{"compound": "MnCoB2", "space_group": "Amm2, #38", "method": "DFT (r2SCAN)", "magnetisation [T]": 1.24, "spin polarisation at Fermi level [%]": -26, "experimental value": "Co0.5Mn0.5B (alloy, Pnma): saturation moment per atom = 0.4245 μB (VSM)"}
{"compound": "Mg2MnCl6", "space_group": "C2/m", "system": "spins ferromagnetic", "method": "rev-vdW-DF2", "remark": "doubtful", "hole mass (harmonic mean over directions) [m_e]": 1.596}